formula  symmetry  system  method  remark  result  experimental value
AuLa3O6  No. 10  -  DFT (r2SCAN)  -  calculated minimum direct band gap 2.19 eV; calculated E_gap with SO coupling 2.16 eV  -
Hf2InB  R-3m  -  DFT (r2SCAN)  -  ħω_p (intraband, unscreened) 4.71 eV; smallest eigenvalue of the unscreened plasma frequency tensor 3.33 eV; lowest plasmon excitation energy 15.75 eV; solar absorptivity of the opaque material 47 %; fraction of daylight transmitted by a 10-nm-thick film 26 %; spectral width of the indefinite-permittivity range 0.00 eV  -
BaMg7Zn5  No. 44  -  DFT (r2SCAN)  -  B0 47 GPa  -
Pd5B2/GaN(0001) contact  -  -  DFT (r2SCAN)  -  energy per unit interface area 1.27 J/m2  -
In2Pd9Y  No. 123  -  DFT (r2SCAN)  -  ħω_p (intraband, unscreened) 4.01 eV; smallest eigenvalue of the unscreened plasma frequency tensor 3.30 eV; solar absorptivity of the opaque material 40 %; fraction of daylight transmitted by a 10-nm-thick film 17 %; spectral width of the indefinite-permittivity range 0.00 eV; average interband contribution to Im(ε) in the 800–2500 nm range 35  -
BiCaClMg  No. 166  -  rVV10  -  formation energy per atom -1.30 eV per atom  -
GaMn4Zr5  No. 47  -  DFT (r2SCAN)  -  formation energy per atom -0.13 eV per atom  -
Au3Sn2Yb2  No. 166  -  DFT (r2SCAN)  -  resistivity × MFP, worst axis 47.1 ×10⁻¹⁶ Ω m²  -
D022-Mn3Ge  I4/mmm  -  DFT (r2SCAN)  -  highest magnetic moment on any atom 3.72 μB; saturation magnetisation μ_0M_s 0.60 T; magnitude of the spin polarization at the Fermi level 65 %; energetic preference for ferromagnetism over the lowest-lying alternative ordering -139.8 meV per magnetic atom  ordered moment 3.3 μB (D0_22, for Mn, 298 K, composition Mn3.4Ge, site I, alternative solution), saturation magnetisation 0.09 T (D0_22, 298 K)
CuF5Ni  No. 2  -  DFT (r2SCAN)  -  shortest Cu–F distance 1.82 Å; shortest Ni–F distance 1.85 Å  -
Na2O5TiV  No. 36  -  hybrid DFT (HSE06)  -  highest V on-site moment magnitude within atom-centered spheres 0.71 μB  -
Al8Pd2Zn  No. 12  -  DFT (r2SCAN)  -  D(EF) 0.21 per eV per atom  -
GaO6Tb3  No. 36  -  DFT (r2SCAN)  -  cell volume per atom 13.4 Å³/atom  volume 13.64 Å³/atom (diffraction)
CrTi2O6  P42/mnm  -  hybrid DFT (HSE06)  -  formation energy per atom -2.72 eV per atom  -
Ge3Pd2(001)  No. 62  film thickness 6.3 Å  DFT (r2SCAN)  -  surface energy 1.02 J/m2  -
Bi2Br8CsCu  No. 2  -  r2SCAN+rVV10  -  E_hull 87 meV/atom; E_coh 2.71 eV per atom; calculated density 4.73 g/cc; DFT+SOC formation energy -0.829 eV per atom  -
Ge3N8Si2Sn  No. 166  -  DFT (PBEsol)  -  elastic stiffness c13 99.13 GPa; elastic stiffness c33 529.2 GPa; elastic stiffness c44 162.3 GPa; isotropic Poisson ratio (VRH) 0.209; empirical Vickers hardness estimate 26.66 GPa; longitudinal sound speed in the polycrystalline material 8.917 km/s  -
BiBrCa4Te2  No. 139  under 1 GPa  DFT (LDA)  -  lowest ω_opt(Γ) (< 0 if imaginary) 53.01 cm⁻¹  -
CsTlPb2Sb2  P-3m1  -  hybrid DFT (HSE06)  -  calculated band gap 0.00 eV  -
Au4Ga2Mg3  No. 12  -  DFT (r2SCAN)  -  spectral width of the indefinite-permittivity range 0.00 eV; average interband contribution to Im(ε) in the 800–2500 nm range 45  -
AuCa4Pd2(10-11)  No. 166  film thickness 12.7 Å  r2SCAN+SOC  -  density of states N(E) averaged over approximately EF ± 0.2 eV 0.491 states/eV per atom  -
SrZnSbF  P4/nmm  -  HSE06 + SOC  -  intrinsic Seebeck coefficient along the a axis at 300 K -203 uV/K; intrinsic Seebeck coefficient along the a axis at 600 K -130 uV/K; intrinsic Seebeck coefficient along the a axis at 900 K -84 uV/K; thermopower S (undoped, c direction, 300 K) -659 uV/K; thermopower S (undoped, c direction, 600 K) -355 uV/K; thermopower S (undoped, c direction, 900 K) -237 uV/K  -
AuCoPd2  No. 123  -  DFT (r2SCAN)  -  E_hull 33 meV/atom; E_coh 4.12 eV per atom; calculated density 13.22 g/cc; DFT+SOC formation energy -0.035 eV per atom  -
Rh4SbZn3(100)  No. 139  film thickness 4.3 Å  DFT (PBEsol)  -  E_vac − EF 4.77 eV  -
Co2Fe3Ni4Ru5  No. 38  -  DFT (r2SCAN)  -  formation energy per atom 0.16 eV per atom  -
NiO2Sb  No. 20  neutral nickel on the antimony site, 32-atom supercell, referenced to the pure elements  r2SCAN+rVV10  doubtful: it includes the strain energy of another functional's geometry  formation energy 0.84 eV  -
Ca4GaPd  No. 15  -  DFT (r2SCAN)  -  electric field gradient Vzz at Pd -8.61 ×10²¹ V/m²; (Vxx − Vyy)/Vzz at the Pd site 0.76; Pd NQCC (absolute value) 137 MHz; highest pure quadrupole resonance frequency of palladium 37.8 MHz; electric field gradient Vzz at Ga 6.62 ×10²¹ V/m²; (Vxx − Vyy)/Vzz at the Ga site 0.16  -
O3SrZn2  No. 71  -  PBEsol, with HSE06's band energies  -  acoustic-mode share of the resistance to electron transport, to the nearest 5 percent 0.00 %; electron momentum relaxation time 23 fs; mobility of electrons along the most favourable axis, calculated with full matrix elements 130 cm2/V·s; magnitude of the Seebeck coefficient at an electron concentration of 10¹⁸ cm⁻³ in that model 300 uV/K; conduction-band density-of-states mass from the HSE06 band structure 0.31 m0; weighted electron mobility μ(m*_DOS/me)^(3/2) 22 cm2/V·s  -
C3NTaZr3  No. 160  -  phonons alone in r2SCAN, at 300 K  -  electron mean free path λ at 300 K (r2SCAN) 6.2 nm  -
Ba4Zn3  No. 166  -  DFT (r2SCAN)  -  average QTAIM atomic volume of Ba 36.0 Å^3; average QTAIM atomic volume of Zn 42.8 Å^3  -
TaTe2  -  niobium-on-tantalum substitution in a sheet, substituted fraction x = 1/12  mBEEF  -  E_vac − EF 5.26 eV  -
Ca3PN(110) on BP(110)  -  -  r2SCAN+rVV10  -  interfacial work of separation 1.13 J/m2; minimum interfacial distance 2.98 Å  -